Simulation summary

We ran r2SCAN+rVV10 with HSE06 band edges on substitutional lithium on the mercury site in monoclinic HgZn<sub>2</sub>Se<sub>3</sub> (Cc) (growth conditions giving the lowest defect formation energy) and found that its defect formation enthalpy with the Fermi energy at midgap is 0.14 eV. When Sr3Si2As4 (C2/c) is calculated with r2SCAN+rVV10, the hydrostatic pressure coefficient of the energy gap is -53.1 meV/GPa, the computed ∂E<sub>g</sub>/∂(ln V) is 2.57 eV, the computed change in the smallest direct energy gap per unit volumetric strain is 2.57 eV and the K is 48.3 GPa. We ran r2SCAN on an epsilon-bismuth oxide(010) slab (O termination above Bi) and found that its outward displacement of the outermost O atoms relative to the slab centre is 0.00 Å. When orthorhombic Sc<sub>6</sub>Cu<sub>5</sub>Au (Cmmm) is calculated with r2SCAN, the total DOS at the Fermi energy calculated with SOC is 0.64 per eV per atom. We ran G0W0@r2SCAN on tetragonal MgHf<sub>4</sub>N<sub>5</sub> (I4/m) and found that its excited-electron lifetime at 2 eV from one-shot GW is 8.1 fs, its G0W0 electron inelastic scattering length at 2 eV is 6.1 nm, its G0W0 electron inelastic scattering length at 5 eV is 0.9 nm, its τ<sub>h</sub> at 2 eV (G₀W₀) is 4.7 fs and its hole IMFP at 2 eV (G0W0) is 3.8 nm. We ran HSE12s on cubic LuNi<sub>4</sub>Al (F-43m) and found that its electronic density of states near the Fermi level (within about 0.2 eV) is 0.536 states/eV per atom. We ran r2SCAN+rVV10 with HSE06 band edges on a TlInSe<sub>2</sub>(100)/AlAs(111)A heterostructure and found that its VBM of the film relative to the substrate is 0.180 eV and its CBM of the film relative to the substrate is -0.852 eV. When hexagonal Mg<sub>14</sub>SnSb (P-6m2) is calculated with r2SCAN, the ratio of absorption cross-section to particle volume for a small sphere suspended in water at wavelengths of 400 to 700 nm is 6.7 μm²/μm³ and the ratio of absorption cross-section to particle volume for a small sphere suspended in water at wavelengths of 700 to 1350 nm is 1.8 μm²/μm³. We ran PBEsol on monoclinic Na<sub>2</sub>PdO<sub>3</sub> (C2/m) and found that its cell volume per atom is 11 Å³/atom. We ran HSE06+D3(BJ) on trigonal HfVSn<sub>2</sub>S<sub>8</sub> (P3m1) (biaxially strained by +1% in the (0001) plane, cell otherwise fixed) and found that its magnetic moment is 0.1 μB/atom. We ran Boltzmann equation in PET-MAD, on a structure that the potential relaxed and DFT didn't on tetragonal ZnIn<sub>2</sub>Se<sub>4</sub> (zinc indium selenide) (I-4) (temperature: 300) and found that its coherence (tunnelling) conductivity normalised to total κ<sub>L</sub> at 300 K (BTE, MLIP force constants) is 1.12 %, its four-phonon scattering fraction for heat-carrying phonons at 300 K (BTE, MLIP) is 8.8 %, its phonon mean-free-path at a normalised accumulated thermal conductivity of 0.5 at 300 K (Peierls–Boltzmann equation, ML interatomic potential) is 80.7 nm, its κ<sub>ph</sub>(300 K) along a from Boltzmann transport with a machine-learned force field is 5.01 W/mK, its lattice thermal conductivity κ<sub>b</sub> at 300 K from BTE calculations with an ML potential is 5.01 W/mK and its lattice contribution to the c-axis thermal conductivity at 300 K from Boltzmann transport theory with a machine learning potential (MLP) is 5.94 W/mK. We ran PBEsol on orthorhombic Rb<sub>3</sub>ReO<sub>4</sub> (Imm2) (-1.2% axial strain in the [001] direction) and found that its median optical transition energy is 6.921 eV, its total energy per atom referenced to zero strain is 0.359 meV/atom and its σ (uniaxial, tension positive) is -0.345 GPa. We ran r2SCAN on tetragonal Zr<sub>5</sub>Ga<sub>2</sub>Bi (I4/mcm) and found that its formation energy is -0.6 eV/atom. We ran AM05 on a CdCu2GeSSe3(010) slab (Cm, no. 8) (film 12.0 angstroms in thickness) and found that its surface ionization energy is 5.1 eV. When hexagonal RbPuTe<sub>2</sub> (P6<sub>3</sub>/mmc) is calculated with r2SCAN+rVV10, the conduction-band density-of-states effective mass is 14 m_0, the N<sub>c</sub> at 300 K is 1.3e+21 per cm³, the separation between the lowest conduction band and the next one of the same spin is 0.00 eV, the spin splitting between the conduction band edges is 1.20 eV, the hole effective mass is 0.42 m_0 and the m*<sub>DOS</sub>,h is 0.55 m_0. When tetragonal Fr<sub>3</sub>CoBr<sub>5</sub> (I4/mcm) is calculated with r2SCAN+U+rVV10, the convex hull distance ΔE<sub>hull</sub> is 2 meV/atom, the density is 5.26 g/cm^3 and the ΔE<sub>f</sub> with SOC is -1.592 eV/atom. When orthorhombic Fe<sub>3</sub>Al<sub>2</sub>Si<sub>4</sub> (Cmcm) is calculated with r2SCAN, the electron–phonon mass-enhancement parameter λ is 0.18, the proportion of the total e-ph coupling strength λ carried by the three lowest-lying branches is 13 %, the superconducting transition temperature is 0.00 K, the anisotropic T<sub>c</sub> is 0.00 K, the phonon-enhanced Sommerfeld coefficient is 4.1 mJ/(K² mol of formula units) and the sum of the spin-up and spin-down DOS at the Fermi energy is 0.16 per eV per atom. When Li2WO3(TeO3) (P21/c) is calculated with rVV10, the cell volume per atom is 12 Å³/atom. As measured, it has a volume of 12.21 Å³/atom (293 K, diffraction). We ran r2SCAN+rVV10 on an orthorhombic Cs<sub>3</sub>AuPb<sub>2</sub>Sn<sub>2</sub>(110) slab (Pmmn) and found that its surface ionization energy is 2.2 eV. When non-crystalline Hf<sub>0.54</sub>Sc<sub>0.25</sub>La<sub>0.21</sub>O<sub>1.77</sub> is calculated with r2SCAN+rVV10 (remark: a learned potential made the glass), the harmonic specific heat at 100 K is 0.139 J g⁻¹ K⁻¹, the harmonic specific heat at 150 K is 0.207 J g⁻¹ K⁻¹, the harmonic specific heat at 200 K is 0.260 J g⁻¹ K⁻¹, the harmonic specific heat at 250 K is 0.298 J g⁻¹ K⁻¹, the harmonic specific heat at 300 K is 0.325 J g⁻¹ K⁻¹ and the harmonic specific heat at 400 K is 0.359 J g⁻¹ K⁻¹. When tetragonal PtCuGa<sub>4</sub> (P4/mmm) is calculated with r2SCAN, the R(450 nm) is 55 %, the R(550 nm) is 60 %, the R(633 nm) is 71 % and the R(650 nm) is 73 %. When orthorhombic Y<sub>2</sub>Se<sub>3</sub> (yttrium(III) selenide) (Fddd) is calculated with r2SCAN with spin–orbit coupling, the intrinsic conductivity per unit relaxation time (σ/τ) at T = 900 K is 0.00064 ×10¹⁸ per Ω m s. When monoclinic CrOsO<sub>4</sub> (P2/c) is calculated with r2SCAN+U, the G is 109 GPa and the Young's modulus E is 281 GPa. We ran r2SCAN on hexagonal Sr<sub>2</sub>Zn<sub>6</sub>Ge<sub>3</sub> (P-62m) and found that its first-neighbor distance r(Zn–Zn) is 2.48 Å, its minimum Zn–Ge interatomic distance is 2.52 Å and its minimum Sr–Ge interatomic distance is 3.25 Å.